When BeHgGeSiAs4 (space group I-4) is calculated with HSEsol, the volume is 21.3 Å³ per atom.
We ran HSE06+D3 on fcc ruthenium monohydride and found that its volume is 7.4 Å³ per atom.
We ran r2SCAN+rVV10 on Ba2GeSb4S10 (space group P4_2/mbc) and found that its volume is 25.9 Å³ per atom. Experiment gives it a volume of 25.66 Å³/atom (293 K, diffraction).
When Y2Ag (space group I4/mcm) is calculated with PET-OMat-S (machine-learned potential), the volume is 27.8 Å³ per atom.